First-principles data

[r2SCAN+rVV10] RbAt2F (P4/mmm): EFG Vzz (Rb) = 2.66 ×10²¹ V/m², electric field gradient asymmetry η at the rubidium nucleus = 0.00, Rb quadrupolar coupling constant CQ (absolute value) = 8.59 MHz, highest Rb NQR frequency = 4.29 MHz, EFG Vzz (At) = 279 ×10²¹ V/m², electric field gradient asymmetry η at the astatine nucleus = 0.00
[HSE06] RaPuBr6 (R-3, #148): calculated band gap Eg = 2.1 eV
[r2SCAN+U] Ba2ZrWO6 (I4/mmm): elastic modulus c11 = 313 GPa, elastic modulus c12 = 123 GPa, elastic modulus c13 = 90.5 GPa, elastic modulus c33 = 322 GPa, elastic modulus c44 = 23.8 GPa, elastic modulus c66 = 126 GPa
[r2SCAN] cubic Y2O3 (Ia-3), Ge on Y's site next to Si on Y's site (remark: the host may rearrange around Ge_Y–Si_Y(+4)): E(4+/3+) - E_VBM = -0.43 eV
[r2SCAN] orthorhombic silver thiogallate: slope of ω(P) for the highest-energy phonon = 6.6 cm-1/GPa, Gruneisen parameter of the highest phonon mode = 1.18, smallest Gruneisen parameter of phonon modes at 50 cm-1 and above = -0.2, B0 = 67 GPa [observed: AgGaS2 (I-42d): bulk modulus = 72.2 GPa (average of published measurements)]
[r2SCAN] Zr5TaSb2 (C2/c), As substituting for Sb, 1 in 8: a = 12.53 angstrom, cell length b = 11.19 angstrom, unit-cell parameter c = 5.647 angstrom, doped-site bond distance d_avg, averaged over the 10 nearest neighbours = 3.043 angstrom, relative change in mean atomic volume = -1.114 %
[r2SCAN] Sr2Zn7 (R-3m, #166): reflectance at a wavelength of 450 nm = 64 %, reflectance at a wavelength of 550 nm = 62 %, reflectance at a wavelength of 633 nm = 69 %, reflectance at a wavelength of 650 nm = 71 %
[HSE06] lithium tantalate (Pnma, #62): first-shell O bond distance (max.) = 2.058 angstrom
[r2SCAN] La6RhIrIn2 (R-3, #148): small-sphere absorption in water over the 400–700 nm range = 20 μm²/μm³, small-sphere absorption in water over the 700–1350 nm range = 5.4 μm²/μm³
[r2SCAN] ZnIn2SnN4 (I-4), +4.5% shear strain between [100] and [001]: lowest ω_opt(Γ) (< 0 if imaginary) = 127.9 cm⁻¹
[r2SCAN+U+rVV10] CsMoH2Cl8 (P-1, #2): electron effective mass along the a axis = 2.0 m_0, electron effective mass me* at 4° to [011] = 22 m_0
[r2SCAN] Ba2Y(CO3)2F3 (Pbcn): avg. Bader charge (Ba) = 1.72 e, avg. Bader charge (Y) = 2.35 e, avg. Bader charge (C) = 2.36 e, avg. Bader charge (O) = -1.33 e, avg. Bader charge (F) = -0.84 e
[r2SCAN] RhPt6Au (P4/mmm, #123): EFG Vzz (Rh) = -1.83 ×10²¹ V/m², electric field gradient asymmetry η at the rhodium nucleus = 0.00
[r2SCAN] Ca2Au7Zn2 (C2/m, #12): Zn quadrupolar coupling constant CQ (absolute value) = 22.9 MHz, highest Zn NQR frequency = 6.86 MHz
[r2SCAN] Cu6Zn3As4S12 (R3), (01-12) surface, ending in AsS over AsS and Cu, from the bulk band edges: VBM depth below vacuum = 5.2 eV
[r2SCAN] Fe6Ge5 (C2/m): phonon cutoff frequency = 327 cm⁻¹, phonon band centre = 182 cm⁻¹, first-moment Debye temperature = 349 K, width of the largest phonon bandgap = 0 cm⁻¹, vibrational energy at 0 K = 33.8 meV/atom, constant-volume specific heat capacity at 298 K = 0.366 kJ/(kg K)
[r2SCAN + SOC] AgAlSnSe4 (I-4, #82): intrinsic charge-carrier density (ni, 900 K) = 6.5e+15 per cm³
[r2SCAN] Li2PdO3 (C2/m): electron effective mass mn* (density of states) = 2.3 m_0, NC (300 K) = 8.7e+19 per cm³, energy of the next conduction band above the lowest one = 0.19 eV, hole effective mass = 2.9 m_0, valence-band density-of-states effective mass = 4.1 m_0, hole effective density of states (Nv) at 300 K = 2.1e+20 per cm³
[r2SCAN] Ag2InF5 (Cmcm, #63): a = 4.232 angstrom, cell length b = 12.58 angstrom, unit-cell parameter c = 10.38 angstrom, theoretical density = 5.113 g/cc, nearest-neighbor distance averaged over all atoms = 2.132 angstrom, distance from fluorine to the closest atom in its first coordination shell = 2.042 angstrom
[r2SCAN] perovskite YGaO3 (Pnma, #62), neutral Ga vacancy, Ga-rich limit: unrelaxed formation energy E_f = 10.68 eV, ΔM_tot = 1 Bohr magnetons
[r2SCAN] SrGa2B2O7 (Cmcm, #63), absolute temperature 300 K: cubic anharmonicity of the forces at classical thermal amplitudes as a percentage of the harmonic term = 14, four-phonon percentage of the total scattering rate of heat-carrying phonons = 26, percentage contribution of tunneling to thermal conductivity = 15
[r2SCAN+U] Sr2MnPdO6 (R-3m, #166): mh* (ab plane) = 8.0 m_0, hole effective mass along the c axis = 24 m_0
[r2SCAN] SrRuIrB2 (I-4m2): width of the energy range where the principal components of Re ε differ in sign = 0.09 eV, mean imaginary part of the interband dielectric function from 800 to 2500 nm = 3.9
[r2SCAN] V5GaAl2 (I4/mmm, #139): V-3d N(EF) per eV per V atom = 1.17, Ga-4s N(EF) per eV per Ga atom = 0.012, Ga-4p N(EF) per eV per Ga atom = 0.15, Al-3p N(EF) per eV per Al atom = 0.18